tantalum carbide (TaC) (P6$_3$/mmc) by r2SCAN+rVV10, from the optical spectrum -> Drude plasma frequency 3.93 eV; vs experiment: TaC (Fm-3m): plasma energy = 7.9 eV (fit to optical phase data)
PtAu$_2$Sn$_4$ (R-3m) by r2SCAN+rVV10, from the optical spectrum -> Drude plasma frequency 6.32 eV